| compound | symmetry | case | method | remark | volume [Å³ per atom] | measured |
|---|---|---|---|---|---|---|
| rock-salt SnSe | - | - | r2SCAN+rVV10 | - | 27 | volume 27.27 Å³/atom (diffraction) |
| tetragonal Ti2InBi | #129 | no spin | r2SCAN | - | 24 | - |
| cubic Ra2PaAmO6 | #225 | - | r2SCAN | - | 18 | - |
| tetragonal Gd5In3 | #140 | - | r2SCAN | - | 29 | - |
| trigonal SrScAg2Ga2 | #164 | +0.75% uniaxial strain along [0001] | r2SCAN | - | 22 | - |
| In4BN4Sb | R3m | - | r2SCAN+rVV10 | - | 16 | - |
| VO2(R) | - | - | SevenNet-0 (machine-learned potential) | - | 10 | volume 9.77 Å³/atom (diffraction) |
| orthorhombic Cu7Ag | #47 | - | r2SCAN | - | 12 | - |
| tetragonal KMoPO5Cl | #129 | - | r2SCAN+rVV10 | - | 17 | - |
| Sc6Se5S | P-62m | - | r2SCAN | - | 20 | - |
| hexagonal Ni3In2Ge | #191 | - | PBEsol | - | 16 | - |
| tetragonal SrAg2Sn2 | #139 | - | TM | - | 25 | volume 25.58 Å³/atom (diffraction) |
| trigonal ZrTa2Rh9 | #164 | -2% uniaxial strain along [11-20] | PET-OMat-S (machine-learned potential) | - | 15 | - |
| tetragonal LaCoAuGa2 | #129 | - | HSE06 | - | 19 | - |
| orthorhombic NiB | #62 | - | r2SCAN | - | 8 | NiB (Cmcm): volume 8.02 Å³/atom (diffraction) |
| tetragonal Ta2Se | #129 | +2% biaxial strain in the (001) plane | HSE06+D3(BJ) | - | 18 | unstrained Ta2Se (P4/nmm): volume 18.67 Å³/atom (diffraction) |
| orthorhombic CsAuZnTe2 | #67 | - | r2SCAN | - | 35 | - |
| orthorhombic Mn3Co2PtNi2 | #69 | - | PBEsol | doubtful | 11 | - |
| orthorhombic Ga2SiO5 | #58 | - | HSE06 | - | 12 | - |
| rhombohedral AgAl4 | #166 | +2% uniaxial strain along [11-20] | HSE06 | - | 17 | - |
| PrOs2P2 | P3221 | - | r2SCAN | - | 18 | - |
| hexagonal InAlO3 | #194 | - | r2SCAN | - | 11 | - |
| triclinic K2SnTeSe2 | #2 | - | r2SCAN+rVV10 | - | 34 | - |
| LiSnAs | R-3m | -2% biaxial strain in the (10-10) plane | r2SCAN | - | 22 | - |
| FeNi5 | Cmmm | - | r2SCAN | - | 11 | - |
| CuSi2P3 | Cm | - | r2SCAN | - | 18 | - |
| monoclinic KNaMg2Si4O10F2 | #12 | - | r2SCAN | - | 12 | volume 12.02 Å³/atom (diffraction) |
| rhombohedral TiMoS4 | #160 | -0.8% uniaxial strain along [1-100] | GFN1-xTB (tight binding) | doubtful: it relaxed to a cell whose proportions differ from the given one's by over 8% | 17 | - |
| tetragonal LaSc2Cu | #123 | - | r2SCAN | - | 24 | - |
| Ag8Cu | C2/m | +1.5% biaxial strain in the (100) plane | EAM (force field) | - | 17 | - |
| trigonal Sr3Al3Ge2NbO14 | #150 | - | HSE06 | - | 13 | - |
| B19 MoIr | #51 | - | r2SCAN | - | 15 | volume 14.64 Å³/atom (diffraction) |